Values from experiment

| formula | formation enthalpy [kJ/mol], lab-measured |
|---|---|
| MgZn2 (P63/mmc, 298 K) | -41.4 |
| NaBH4 (Fm-3m, powder, 298.15 K) | -183.4 |